First-principles data

Formula; Space group; Case; observed; Functional; Remark; Result
SrFeCr2O8; C2/m; -; -; HSE06; -; sizes of the largest moments within atomic spheres (Fe) 3.45 μB
Sr₂Pd₃Sb₄; P4̄m2; -; -; PBEsol+DMFT; -; "largest lasting moment of a d shell in the paramagnet 0.019 μB; largest instantaneous moment of a d shell 0.661 μB; mass enhancement of the quasiparticles 1.011"
Bi₃Se₄Br; C2/m; T = 300 K; -; r2SCAN+rVV10; -; "median free path (heat carriers) 16 nm; median speed (heat carriers) 1.2 km/s; median lifetime (heat carriers) 12 ps"
K₃AgC₄N₄; R3c; -; -; PET-OMat-S (machine-learned potential); -; lowest optical phonon at the zone centre (negative if imaginary) 37.44 cm⁻¹
BaIn₄; P1̄; -; -; r2SCAN; -; "elastic constant (C25) -0.9 GPa; elastic constant (C26) 4.7 GPa; elastic constant (C34) -9.1 GPa; elastic constant (C36) 1.0 GPa; elastic constant (C45) -0.6 GPa"
C₁₈H₂₀CuN₄O₆; P1̄; -; -; r2SCAN+rVV10 and HSE06; -; "strongest infrared line 2950 cm-1; strongest infrared line's intensity 9640 km/mol; total infrared intensity 18388 km/mol; highest polar longitudinal frequency 3211 cm-1"
Cs₂PaIBr₅; I4mm; -; -; r2SCAN+rVV10; -; formation energy -1.88 eV per atom
Y2Te3; C2/m; -; -; r2SCAN+rVV10; -; "electron density of states mass 0.64 m_e; effective density of conduction states at 300 K 1.3e+19 per cm³; distance to the next conduction band 0.59 eV; hole mass 0.49 m_e; hole density of states mass 0.72 m_e; effective density of valence states at 300 K 1.5e+19 per cm³"
Mn₂Pt₅Si; Pbam; -; -; r2SCAN; -; volume 14.6 Å³ per atom
C₆H₄CsNO₃; P2₁/c; V(N) center; -; r2SCAN+rVV10 with HSE06 band edges; -; "transition level above valence band (+1/0) 1.16 eV; transition level below conduction band (+1/0) 2.62 eV; transition level above valence band (0/-1) 2.77 eV; transition level below conduction band (0/-1) 1.01 eV"
YZnAsO; P4/nmm; Li(Zn) center; -; DD-RSH-CAM; -; "transition level above valence band (0/-1) 0.00 eV; transition level below conduction band (0/-1) 1.86 eV"
RbKAuSb; P21/m; -; -; PBEsol; without LO-TO splitting; highest zone-center phonon frequency 181 cm⁻¹
two-layer PtS₂; -; -; -; r2SCAN+rVV10; -; "normal stiffness 41.6 GPa/nm; shear stiffness 39.8 GPa/nm; gap between the layers' outermost nuclei 2.74 Å"
InVSbF₆; P3; -; -; HSE06; -; sizes of the largest moments within atomic spheres (V) 2.23 μB
Bi₄MgO₉; P2/c; -; -; r2SCAN; -; mean longitudinal polar phonon 49 meV
Ti₂SnO₆; P3̄1m; temperature: 300; -; HSE06; -; "lattice thermal conductivity in its best direction at 300 K by the Boltzmann equation in HSE06 7.70 W/(m K); mean lattice thermal conductivity with one isotope of each element at 300 K by the Boltzmann equation in HSE06 7.57 W/(m K); share of the heat-carrying phonons' scattering that is by four-phonon collisions at 300 K by the Boltzmann equation in HSE06 12.8 %; free path beyond which half of the heat is carried at 300 K by the Boltzmann equation in HSE06 68.3 nm; lattice thermal conductivity along a at 300 K by the Boltzmann equation in HSE06 7.70 W/(m K); lattice thermal conductivity along b at 300 K by the Boltzmann equation in HSE06 7.70 W/(m K)"
Y₃BiO₃; C2/m; -; -; r2SCAN; -; elastic constant (C46) 1.8 GPa
ThCoGa (100); C2/m; spin-unpolarized; -; r2SCAN; -; surface energy 1.04 J/m²
Cu2ZnSiSe4; Pmn21; P on Si's site; -; HSE06; -; "transition level above valence band (+1/0) 0.97 eV; transition level below conduction band (+1/0) 0.78 eV; transition level above valence band (0/-1) 1.26 eV; transition level below conduction band (0/-1) 0.49 eV"
CaAg₂Ge₂; I4/mmm; ε = +2% along [110], all other strain components zero; -; r2SCAN; -; lowest optical phonon at the zone centre (negative if imaginary) 57.68 cm⁻¹
Y₅Sb₃; Pnma; -; -; r2SCAN+rVV10; -; electrons outside the atoms per formula unit 0.25
MnSn₂Cl₆; P4₂/mnm; -; -; r2SCAN+U+rVV10; -; "electron mass (in the ab plane) 1.3 m_e; electron mass (along c) 1.1 m_e"
Ti4N3SO; Cm; -; -; r2SCAN; -; volume 11.8 Å³ per atom
WMoSiN; Pmm2; -; -; AM05; doubtful: it includes the strain energy of another functional's geometry; formation energy -0.19 eV per atom
rock-salt strontia; -; -; C44 56 GPa (single crystal, single-crystal ultrasonics); MS2; -; "elastic constant C33 186 GPa; elastic constant C44 55.8 GPa; elastic constant C66 55.8 GPa"
Tm(OH)₂Cl (100); P2₁/m; top layer O, then H, from the bulk band edges; -; HSE06; 4f levels left out; surface electron affinity 1.76 eV
Sc₃RuPt₂; P4/mmm; -; -; r2SCAN; -; bulk modulus 155 GPa
P4/mmm MnIr(101) on Fdd2 PdF4(010); -; -; -; r2SCAN+rVV10 with HSE06 band edges; this method failed a lab check: a barrier's change between two metals on one substrate; "electron barrier 0.479 eV; hole barrier 2.48 eV"
La₈MgAl₇O₂₄; Pm3̄m; -; -; r2SCAN; -; "shear modulus 111 GPa; Young's modulus 282 GPa; Poisson ratio 0.27; density 6.44 g/cm³; hydrostatic bulk modulus 201 GPa; universal anisotropy index 0.29"
PbSnSSe; C2/m; -; -; r2SCAN; -; lowest optical phonon at the zone centre (negative if imaginary) -57.52 cm⁻¹
Ta5Nb3C2N2; P3m1; V substituting for Nb (site 1 of 3), 1 in 12; -; HISS; -; density of states within about 0.4 eV of the Fermi level 0.324 states/eV per atom
ScVP; P4/nmm; -; -; r2SCAN; -; "interband ε2 (0.5 eV) 39; interband ε2 (0.75 eV) 36; interband ε2 (1 eV) 31; interband ε2 (1.25 eV) 26; interband ε2 (1.5 eV) 25; interband ε2 (2 eV) 18"